Crystal & Symmetry & Case & measured & Functional & Remark & Mean electron mass [m_e] \\
\hline
Na2SrZn2S4 & C2/m & - & - & r²SCAN & - & 0.30 \\
FeU2Se5 & C2/c & - & - & r²SCAN & - & 11.00 \\
monoclinic CaMgMnO$_{4}$F & C2/c & - & - & r2SCAN+U & - & 3.10 \\
monoclinic Hf$_{2}$SnS$_{5}$Se & Cm & - & - & r2SCAN+D3(BJ) & - & 0.53 \\
MgSnSi2O6 & R3 & - & - & r2SCAN+D3(BJ) & doubtful & 1.34 \\
rhombohedral CuSn$_{2}$TeS$_{3}$ & R$\bar{3}$m & - & - & r2SCAN+rVV10 & - & 0.97 \\
rhombohedral NaBaSrO$_{6}$I & R3 & - & - & GGA-PBEsol & - & 0.63 \\
monoclinic KLaTi$_{2}$O$_{6}$ & C2/c & - & - & r²SCAN & - & 5.80 \\
monoclinic Ag$_{2}$SiS$_{3}$ & P2$_{1}$/c & - & - & r²SCAN & - & 0.28 \\
ZnTe & P6422 & -1.2% biaxial strain in the (11-20) plane & unstrained ZnTe (F-43m): electron mass = 0.13 m_e & WC & - & 0.06 \\
tetragonal Ag$_{4}$SiP$_{8}$ & I4$_{1}$/a & - & - & r²SCAN & - & 0.37 \\
rhombohedral Y$_{3}$Ag$_{3}$SnS$_{8}$ & R$\bar{3}$m & - & - & r²SCAN & - & 0.45 \\
monoclinic Sn$_{2}$Ta$_{2}$O$_{7}$ & C2/m & +3% biaxial strain in the (001) plane, other dimensions held & - & r²SCAN & - & 1.02 \\
Lu2SSe2 & Immm & +1% uniaxial strain along [001] & - & r²SCAN & - & 0.39 \\
monoclinic HfPt$_{2}$S$_{2}$Se$_{4}$ & Cm & - & - & BEEF-vdW & doubtful: it relaxed to a cell whose proportions differ from the given one's by over 8% & 0.53 \\
triclinic C$_{14}$H$_{12}$ClNO$_{2}$ & P$\bar{1}$ & - & - & r2SCAN+rVV10 & - & 13.00 \\
trigonal MgGeIn$_{2}$O$_{5}$ & P3m1 & - & - & HSE & - & 0.27 \\
HfPt3S8 & P-3m1 & - & - & r2SCAN+rVV10 & - & 0.60 \\
orthorhombic Ba$_{2}$TmInSe$_{5}$ & Cmc2$_{1}$ & - & - & r2SCAN+rVV10 & - & 0.27 \\
rhombohedral Cs$_{2}$PuTa$_{3}$O$_{12}$ & R$\bar{3}$m & - & - & r²SCAN & - & 2.00 \\
orthorhombic AcPuPO$_{2}$ & Cmcm & - & - & r²SCAN & - & 0.54 \\
Pb(OH)I & Pnma & - & - & r2SCAN, without spin-orbit coupling, over all directions & - & 0.66 \\
Ba2SnOS3 & Immm & - & - & r²SCAN & - & 0.34 \\
orthorhombic ZrHI$_{3}$ & Ima2 & - & - & r2SCAN+rVV10 & - & 2.00 \\